First-principles data

| Compound | Symmetry | Case | Method | Remark | Result | observed |
|---|---|---|---|---|---|---|
| Ti₂Ag₂P₂S₁₁ | No. 62 | - | r²SCAN+rVV10 | - | electric field gradient Vzz at Ti 1.04 ×10²¹ V/m²; asymmetry parameter η of the Ti EFG tensor 0.77; absolute value of the nuclear quadrupole coupling constant of titanium 6.20 MHz; highest NQR transition frequency for Ti 1.24 MHz | - |
| Y5Ru2O12 | C2/m | at 600 K | DFT-r2SCAN | - | median heat-carrier MFP 31 nm; median group velocity of heat-carrying phonons 3.5 km/s; median relaxation time of heat-carrying phonons 6.9 ps | - |
| Y₂TeS₂ | No. 71 | hole carriers | r²SCAN + SOC | - | max. power factor/τ (T = 300 K) 18 ×10¹⁰ W/(m K² s); max. power factor/τ (T = 600 K) 34 ×10¹⁰ W/(m K² s); max. power factor/τ (T = 900 K) 39 ×10¹⁰ W/(m K² s) | - |
| AgMg₂O₆Br | No. 146 | - | SevenNet-l3i5 (machine-learned potential) | - | B0 123 GPa | - |
| G-phase Co₁₆Nb₆Si₇ | - | - | DFT-r2SCAN | - | root-mean-square displacement of Nb along one axis at 298 K 0.062 Å; root-mean-square displacement of Co along one axis at 298 K 0.058 Å; root-mean-square displacement of Si along one axis at 298 K 0.061 Å | - |
| Mg2Pd5Ag | I4/mmm | - | DFT-r2SCAN | - | elastic modulus c11 190 GPa; elastic modulus c12 81.4 GPa; elastic modulus c13 127 GPa; elastic modulus c33 158 GPa; elastic modulus c44 71.8 GPa; elastic modulus c66 34.7 GPa | - |
| Ag₃KSe₂ | No. 12 | - | DFT-r2SCAN | - | elastic modulus c11 63.9 GPa; elastic modulus c12 23.0 GPa; elastic modulus c13 21.6 GPa; elastic modulus c22 64.6 GPa; elastic modulus c23 23.9 GPa; elastic modulus c33 41.4 GPa | - |
| Sn₃Lu₅ | No. 193 | - | DFT-r2SCAN | - | reflectivity (450 nm) 51 %; reflectivity (550 nm) 54 %; reflectivity (633 nm) 53 %; reflectivity (650 nm) 52 % | - |
| Au₂RhCa₈ | No. 12 | - | DFT-r2SCAN | - | spectral extent of optical hyperbolicity 0.00 eV; average imaginary part of the interband relative permittivity (800–2500 nm) 29 | - |
| AcSF | No. 129 | Ac-site Fe | DFT-HSE06 | - | trap level Et − Ev (0/+) 0.21 eV; trap depth Ec − Et (0/+) 2.71 eV; trap level Et − Ev (-/0) 0.93 eV; trap depth Ec − Et (-/0) 1.99 eV | - |
| Co₃NiCa₄Si₈O₂₄ | No. 1 | - | r²SCAN+U | - | dNN(Si–O) 1.59 Å; dNN(Ni–O) 2.06 Å; dNN(Co–O) 2.07 Å; dNN(Ca–O) 2.33 Å | - |
| tetragonal LaOF | P4/nmm | O vacancy | r²SCAN with HSE06 band edges | further charges may be stable | trap level Et − Ev (+/2+) 3.56 eV; trap depth Ec − Et (+/2+) 2.80 eV; trap level Et − Ev (0/+) 4.71 eV; trap depth Ec − Et (0/+) 1.65 eV; trap level Et − Ev (-/0) 5.47 eV; trap depth Ec − Et (-/0) 0.89 eV | - |
| AlCa₃N₃ | No. 14 | electrons as charge carriers | r²SCAN + SOC | - | thermoelectric power (TEP) at room temperature with doping of 1e+18 per cubic centimetre -392 uV/K; thermoelectric power (TEP) at room temperature with doping of 1e+19 per cubic centimetre -211 uV/K; thermoelectric power (TEP) at room temperature with doping of 1e+20 per cubic centimetre -132 uV/K; thermoelectric power (TEP) at room temperature with doping of 1e+21 per cubic centimetre -93 uV/K | - |
| WZn₂MgO₆ | No. 146 | - | DFT-r2SCAN | - | C13 91.37 GPa; C33 249.8 GPa; C44 69.74 GPa; ν (Hill average) 0.288; longitudinal sound velocity vl (polycrystalline) 6.191 km/s; S-wave velocity of the polycrystalline material 3.376 km/s | - |
| BiK₃Br₆ | No. 14 | - | r²SCAN+rVV10 | - | energy separation ΔE to the next valence band 0.00 eV | - |
| Zn₂CdMg₂Se₅ | No. 119 | - | DFT-r2SCAN | - | total magnetic moment per atom 0.0 μ_B/atom | - |
| BiTeO₄ | No. 5 | electrons as charge carriers | HSE06 + SOC | - | thermoelectric power (TEP) at room temperature with doping of 1e+18 per cubic centimetre -491 uV/K; thermoelectric power (TEP) at room temperature with doping of 1e+19 per cubic centimetre -297 uV/K; thermoelectric power (TEP) at room temperature with doping of 1e+20 per cubic centimetre -134 uV/K; thermoelectric power (TEP) at room temperature with doping of 1e+21 per cubic centimetre -64 uV/K | - |
| CoCrNb | No. 74 | under an applied pressure of 6 GPa | DFT-HSE06 | without LO-TO splitting | highest-frequency Γ mode without LO–TO splitting 344 1/cm | - |
| (NH4)2HPO4 | P21/c | - | r²SCAN+rVV10 | - | conduction-band effective mass along the bc-plane normal 0.51 m_0; electron effective mass along the c axis 0.52 m_0; me*[010] 0.52 m_0 | - |
| ZnAu₆Cu | No. 123 | - | DFT-r2SCAN | - | mean Bader basin volume V_Bader of Cu 11.6 Å³; mean Bader basin volume V_Bader of Au 18.0 Å³; mean Bader basin volume V_Bader of Zn 11.4 Å³ | - |
| Al₄Co₆Rh₃Ag₃ | No. 8 | - | DFT-PBEsol | - | formation enthalpy -0.1 eV atom⁻¹ | - |
| Nb2Sn | I4/mmm | - | PBEsol + SOC | - | electrical resistivity along the a axis at room temperature 25 μΩ-cm; c-axis resistivity at room temperature 20 μΩ-cm | - |
| PtSe₂ | No. 166 | - | r²SCAN+rVV10 | - | avg. on-site spring constant k of Pt 302 N/m; avg. on-site spring constant k of Se 156 N/m | - |
| gamma-Si₃N₄ | No. 227 | Si-site B | the study of a defect (r²SCAN, against HSE06's band edges, with one trapped carrier's self-interaction removed) | - | E_form (mid-gap Fermi level, growth conditions favoring the defect) 3.92 eV | - |
| Zn₂SrP₂ (101̄1) surface | No. 164 | - | DFT-r2SCAN | - | VBM depth below vacuum 3.7 eV | Zn2SrP2 (P-3m1): surface ionisation energy = 5 eV (powder, photoelectron yield spectroscopy) |
| K₂IF₇ | No. 15 | - | DFT-r2SCAN | - | formation enthalpy -2.2 eV atom⁻¹ | - |
| cubic MgAl₂O₄(110)/cubic InP(110) junction | - | - | r²SCAN+rVV10 with HSE06 band edges | - | valence band offset ΔEv (positive if lower in InP) -3.41 eV; conduction band offset ΔEc (positive if lower in InP) 2.48 eV | - |
| AgCd2AlS4 | I-42m | - | DFT-r2SCAN | - | S11 + S12 at 0 K 19.4 1/TPa; elastic compliance S13 at 0 K -14.6 1/TPa; elastic compliance S33 at 0 K 35.6 1/TPa | - |
| TlBr₂Cl | No. 52 | - | r²SCAN+rVV10 | - | electric field gradient Vzz at Tl -14.7 ×10²¹ V/m²; asymmetry parameter η of the Tl EFG tensor 0.07; electric field gradient Vzz at Br -34.6 ×10²¹ V/m²; asymmetry parameter η of the Br EFG tensor 0.77; absolute value of the nuclear quadrupole coupling constant of bromine 258 MHz; highest NQR transition frequency for Br 141 MHz | - |
| crystalline Zr₃NbN₄ in contact with a-Al₂O₃ | - | - | r²SCAN with HSE06 band edges | a learned potential made the glass; doubtful | Schottky barrier to the valence band 5.138 eV | - |
| ZnCu₃MnHf | No. 160 | - | MACE-MPA-0 (machine-learned potential) | not the ground state | Hill-averaged shear modulus GH 49.81 GPa; E_Hill 132.2 GPa; max. Γ phonon freq. (computed cell) 323.6 1/cm; ν (Hill average) 0.327; longitudinal sound velocity vl (polycrystalline) 4.481 km/s; S-wave velocity of the polycrystalline material 2.274 km/s | - |
| BiZnTi₆ | No. 200 | - | DFT-r2SCAN | - | theoretical band gap with SOC 0.00 eV | - |